Computed values

Formula  Symmetry  System  Functional  Result  experiment
CuAu-ordered In0.5Ga0.5P  #115  -  r2SCAN  electron Frohlich coupling 0.130; electron polaron binding 5.8 meV; electron polaron mass 0.11 m_e; hole Frohlich coupling 0.236; hole polaron binding 10 meV; hole polaron mass 0.37 m_e  -
lead palladium oxide  #74  -  r2SCAN  permittivity at 633 nm (ε1) 12; permittivity at 633 nm (ε2) 3.7  -
tellurium (10-10) [P3121] on top of InGaSb2 (001) [P-4m2] [zincblende (100)]  -  -  r2SCAN+rVV10 with HSE06 band edges  valence offset (film less substrate) -0.14 eV; conduction offset (film less substrate) 0.15 eV  -
LaFe3Ga2  P6/mmm  -  r2SCAN  electrons per atom (filled shells, Ga 4s) 1.2; band centre from the Fermi level (filled shells, Ga 4s) -6.94 eV; electrons per atom (filled shells, Ga 4p) 2.4; band centre from the Fermi level (filled shells, Ga 4p) -3.15 eV  -
NpS2Br2  #12  -  r2SCAN+rVV10  net moment 0.00 μB/atom  -
Ba3CrO6  Cmc21  -  r2SCAN shifted to the HSE06 gap  refractive index at 589 nm (along a) 2.63; refractive index at 589 nm (along b) 2.36; refractive index at 589 nm (along c) 2.81  -
Ti2HgN  #164  -  r2SCAN  volume 14.4 Å³/atom  -
Sc6CuIn2  #189  -  r2SCAN  magnetisation 0.23 T; spin polarisation at Fermi level 64 %  -
Ba4Y2Fe2O11  #26  -  r2SCAN+U  nearest neighbours (Fe–O) 1.79 Å; nearest neighbours (Y–O) 2.16 Å; nearest neighbours (Ba–O) 2.69 Å  -
hexagonal LaBr3  P63/m  -  r2SCAN+rVV10  energy above hull 0.0 meV/atom; cohesive energy 4.47 eV/atom; density 5.08 g/cm³  cohesive energy 4.32 eV per atom (heats of formation), density 5.2 g/cm³ (single crystal)
yttrium fluorosulfide  #194  -  HSE06  computed least direct gap 4.36 eV; computed band gap with spin-orbit coupling 3.55 eV  -
AgTlVF6  #216  -  optB88-vdW  density of states within about 0.4 eV of the Fermi level 0.468 states/eV per atom; spin polarisation near the Fermi level 99.77 %; largest spin moment on one atom 0.957 μB  -
NaMo6Br13  #2  -  r2SCAN+U+rVV10  volume 27.6 Å³/atom  volume 27.45 Å³/atom (diffraction)
InGa2AlS6  #15  -  r2SCAN  field gradient Vzz (In) -7.11 ×10²¹ V/m²; field gradient's asymmetry (In) 0.07; quadrupole coupling size (In) 133 MHz; highest NQR line (In) 22.1 MHz; field gradient Vzz (Ga) -2.50 ×10²¹ V/m²; field gradient's asymmetry (Ga) 0.99  -
LiScGeO4  Pnma  -  r2SCAN  shear modulus 62.7 GPa; Young's modulus 157 GPa; Poisson ratio 0.25; density 3.95 g/cm³; hydrostatic bulk modulus 104 GPa; universal anisotropy index 0.09  -
LaMn2SiN  #63  at 600 K  r2SCAN  frequency below which heat is carried in 100 nm grains (50%) 80 cm-1; frequency below which heat is carried in 100 nm grains (90%) 193 cm-1  -